DFT results

[r2SCAN] KBa3Sr2Mn6O18 in P6_3/mcm, No. 193: shear modulus = 76 GPa, Young modulus = 190 GPa
[r2SCAN+U] NiFeO3 in R3, No. 146: shear modulus = 91.7 GPa, Young modulus = 237 GPa, negative ratio of transverse to axial strain = 0.29, density = 5.57 g/cm^3, bulk modulus B = 187 GPa, universal elastic anisotropy index = 0.04
[r2SCAN] Sm3Ru2Ge4 in C2/m: shear modulus = 52.9 GPa, Young modulus = 136 GPa, negative ratio of transverse to axial strain = 0.28, density = 8.45 g/cm^3, bulk modulus B = 104 GPa, universal elastic anisotropy index = 0.81
[r2SCAN] β-Er2Si2O7: shear modulus = 67.4 GPa, Young modulus = 177 GPa, negative ratio of transverse to axial strain = 0.31, density = 5.97 g/cm^3, bulk modulus B = 154 GPa, universal elastic anisotropy index = 1.3 [experiment: Young's modulus 182 GPa (beta (type C), ceramic, 300 K, nanoindentation), density 5.81 g/cm³ (type C (monoclinic), powder, X-ray density)]
[r2SCAN] A-site-ordered spinel CuInCr4S8: shear modulus = 40.9 GPa, Young modulus = 107 GPa, negative ratio of transverse to axial strain = 0.31, density = 4.18 g/cm^3, bulk modulus B = 91.7 GPa, universal elastic anisotropy index = 0.19
[r2SCAN] LaPt in Cmcm, No. 63: shear modulus = 21.4 GPa, Young modulus = 59.5 GPa, negative ratio of transverse to axial strain = 0.39, density = 11 g/cm^3, bulk modulus B = 89.3 GPa, universal elastic anisotropy index = 0.71
[r2SCAN] Pt11Al5 in P2/m: shear modulus = 94.5 GPa, Young modulus = 250 GPa, negative ratio of transverse to axial strain = 0.32, density = 16.2 g/cm^3, bulk modulus B = 232 GPa, universal elastic anisotropy index = 0.33
[r2SCAN] La8CoAl2 in C2/m, No. 12: shear modulus = 18.5 GPa, Young modulus = 48.1 GPa, negative ratio of transverse to axial strain = 0.30, density = 6.17 g/cm^3, bulk modulus B = 40.0 GPa, universal elastic anisotropy index = 0.29
[r2SCAN] MgPt2Cu in P4/mmm, No. 123: shear modulus = 70.2 GPa, Young modulus = 185 GPa, negative ratio of transverse to axial strain = 0.32, density = 13.8 g/cm^3, bulk modulus B = 172 GPa, universal elastic anisotropy index = 0.92
[r2SCAN+rVV10] Ba2Ge2Se5 in Pnma, No. 62: shear modulus = 16.5 GPa, Young modulus = 41.8 GPa, negative ratio of transverse to axial strain = 0.26, density = 5.11 g/cm^3, bulk modulus B = 29.2 GPa, universal elastic anisotropy index = 0.63 [experiment: Ba2Ge2Se5 (orthorhombic): density 5.113 g/cm³ (calculated from X-ray cell)]
[r2SCAN+rVV10] Cs2Gd6N2Te7 in C2/m, No. 12: shear modulus = 16.6 GPa, Young modulus = 42.9 GPa, negative ratio of transverse to axial strain = 0.30, density = 6.26 g/cm^3, bulk modulus B = 34.0 GPa, universal elastic anisotropy index = 0.60
[r2SCAN] Zn3Sb2Se6 in I-43m, No. 217: shear modulus = 14 GPa, Young modulus = 35 GPa